Simulation summary

Measurements on NiGe (Pnma) find a volume of 13.40 Å³/atom (diffraction). At the DFT-PBEsol level, the nickel germanide NiGe in #221 shows an average volume per atom of 13 Å3/atom.
According to DFT (r2SCAN), the calcium titanium nitride CaTiN2 in #129 has an average Bader volume per Ca atom of 13.1 Å³, an average Bader volume per Ti atom of 7.8 Å³ and an average Bader volume per N atom of 16.5 Å³.
At the r²SCAN+rVV10 level, the hexagonal niobium nitride (10-10)/orthorhombic CaTi2O4 (001) interface shows a work of separation W_sep of 2.42 J/m², a d_min (film–substrate) of 1.96 angstrom and a CPD of 2.55 eV.
According to DFT (r2SCAN), the scandium cobalt boride ScCo4B4 in #137 has an average volume per atom of 9 Å3/atom.
At the DFT (LDA) level, ZnMg3 in P-6m2 shows a density of electronic states g(E) within roughly 0.2 eV on either side of the Fermi level of 0.363 states/eV per atom and a mean Fermi velocity ⟨vF⟩ of 8.989 10⁵ m/s.
At the DFT (r2SCAN) level, Na2ThF6 in P321 shows a largest component of the Pockels tensor of 0.87 pm/V, a (n³r)_max of 2.91 pm/V and a maximum n³r/ε with ε along the applied field of 0.45 pm/V.
According to DFT (r2SCAN), the 193Ir Mössbauer spectrum of BaNiIrSi2 in I-4m2 has an Ir isomer shift relative to Ir metal of 0.78 mm/s.
According to r²SCAN+rVV10, the (100) surface of Pd8Ge in I4/mmm has a surface formation energy of 1.9 J/m².
At the hybrid DFT (HSE06) level, a neutral V_Zn center (next to 3 Al and 9 Zn) in intermetallic Zn4Al3 in #176 (28-atom supercell) shows a density of electronic states g(E) within roughly 0.4 eV on either side of the Fermi level of 0.313 states/eV per atom.
At the DFT (r2SCAN) level, ordered CoAs0.75P0.25 in #6 shows a 3d orbital population per Co atom (occupied states) of 8.0, an occupied Co 3d band center relative to the Fermi level of -2.30 eV, a 4s orbital population per As atom (occupied states) of 1.7, an occupied As 4s band center relative to the Fermi level of -12.25 eV, a 4p orbital population per As atom (occupied states) of 3.5 and an occupied As 4p band center relative to the Fermi level of -4.92 eV.
At the DFT-PBEsol level, B2 IrAl in Pm-3m (+1% uniaxial strain along [110]) shows a calculated bandgap energy of 0.0 eV.
According to DFT (r2SCAN), intermetallic Sr2AgZn3Sn4 in #115 (remark: metallic, and in good metals electrons carry most of the heat) has a ratio of bulk modulus to shear modulus of 2.88, a longitudinal wave speed cL of 3.50 km s⁻¹, a vt of 1.71 km s⁻¹, a mean sound velocity vm of 1.92 km s⁻¹, a Debye temperature TD of 196 K and a κ_min of 0.45 W/m·K.
According to DFT (r2SCAN), NaEuCr2O8 in I-4 has an in-plane (ab) hole effective mass of 3.9 m_e and a c-axis hole mass mh,c of 7.9 m_e.
According to r²SCAN+rVV10 shifted to the HSE06 gap, CmSI in #166 has a refractive index extrapolated to infinite wavelength of 2.29, a clamped-ion dielectric permittivity ε(∞) of 5.26, a n(589 nm) of 2.40, a birefringence in the long-wavelength limit of 0.053, a double refraction for 589 nm light of 0.066 and an Abbe no. of 16.
According to DFT (r2SCAN), intermetallic V2NiAu in #123 has a logarithmic volume derivative of the magnetic moment of 3.17 and a bulk modulus of elasticity of 165 GPa.
At the r²SCAN+rVV10 level, the lithium terbium telluride LiTbTe2 in #164 shows an average volume per atom of 28 Å3/atom.
According to DFT (r2SCAN), Heusler Ru2TiGa has a R at λ = 450 nm of 51 %, a R at λ = 550 nm of 51 %, a R at λ = 633 nm of 50 % and a R at λ = 650 nm of 50 %.
At the DFT (r2SCAN) level, intermetallic Ag4Al5 in #2 shows an elastic constant C44 of 36.1 GPa, an elastic constant C55 of 39.8 GPa, an elastic constant C66 of 29.9 GPa, an elastic constant C14 of 1.7 GPa, an elastic constant C15 of 6.4 GPa and an elastic constant C16 of 5.6 GPa.
At the DFT (r2SCAN) level, La(CN2)Br in #11 (calculated at 300 K) shows a median mean free path of heat-carrying phonons of 19 nm, a v_median of heat-carrying phonons of 2.4 km s⁻¹ and a median phonon lifetime (heat-carrying modes) of 7.8 ps.
According to DFT (r2SCAN), the (110) surface of TaCo2Al in Fm-3m (8.3 Å film) has a mean nearest-neighbour distance of 2.489 angstrom, a slab thickness between the outermost nuclei of 6.400 angstrom and a separation of the closest pair of atoms of 2.442 angstrom.
At the DFT (r2SCAN) level, Rb4P2S6·6H2O in #14 shows an elastic constant C46 of 1.4 GPa.
At the DFT (r2SCAN) level, the lithium iridium oxide Li6IrO6 in #148 shows a Néel temperature TN of 43 K, a mean-field ordering temperature of 69 K, a Curie–Weiss θ of -111 K, a width of the magnon spectrum of 13 meV, a spin-wave velocity vsw (maximum) of 6.5 km s⁻¹ and a magnon velocity (minimum) of 2.4 km s⁻¹.
At the r²SCAN with HSE06 band edges level, a S_N center in Si2ON2 in #36 shows a transition level ε(1+/1-) measured from the VBM of 4.64 eV, a transition level ε(1+/1-) measured down from the CBM of 1.96 eV, a transition level ε(1-/2-) measured from the VBM of 5.58 eV, a transition level ε(1-/2-) measured down from the CBM of 1.02 eV, a transition level ε(2-/3-) measured from the VBM of 5.72 eV and a transition level ε(2-/3-) measured down from the CBM of 0.88 eV.
At the hybrid DFT (HSE06) level, intermetallic RuCoCuAl in #99 (strained +6.75% in shear between [001] and [110]) shows a calculated bandgap energy of 0.0 eV.
At the DFT (r2SCAN) level, an A15 Cr3Ir(111) slab (outermost layer 3 Cr, subsurface Ir and, on the other side, outermost layer Ir, subsurface 3 Cr) shows a γ_avg of 2.49 J/m² and a half the trace of the mean surface stress tensor (tensile positive) of -0.1 N/m.
At the DFT (r2SCAN) level, Li2MnSbSe4 in #10 shows an occupied Se 4p band center relative to the Fermi level of -2.73 eV.
At the DFT (r2SCAN) level, LaPt3Cu2 in P6/mmm shows an average volume per atom of 17 Å3/atom.
At the DFT (r2SCAN) level, the (001) facet of nickel platinum telluride Ni3Pt2Te in #129 shows an E_vac − EF of 4.4 eV.
At the DFT (r2SCAN) level, an orthorhombic Co2Si(013) slab shows an E_vac − EF of 4.8 eV.
At the DFT (r2SCAN) level, intermetallic Sc5Ru4Al in #123 (remark: metallic, and in good metals electrons carry most of the heat) shows a ratio of bulk modulus to shear modulus of 2.26, a longitudinal wave speed cL of 5.66 km s⁻¹, a vt of 2.98 km s⁻¹, a mean sound velocity vm of 3.33 km s⁻¹, a Debye temperature TD of 386 K and a κ_min of 0.98 W/m·K.
At the DFT (r2SCAN) level, Na3Eu(CO3)3 in Ama2 shows an electron effective mass of 24.00 m_e.
According to PBE0, a nearest-neighbor Si_Ge–F_O pair in alpha-quartz GeO2 in #152 (remark: F_O–Si_Ge(-1) has rearranged away from the named sites) has a binding energy of the complex (F_O^1- + Si_Ge^0 -> (F_O–Si_Ge)^1-, positive if bound) of -0.34 eV.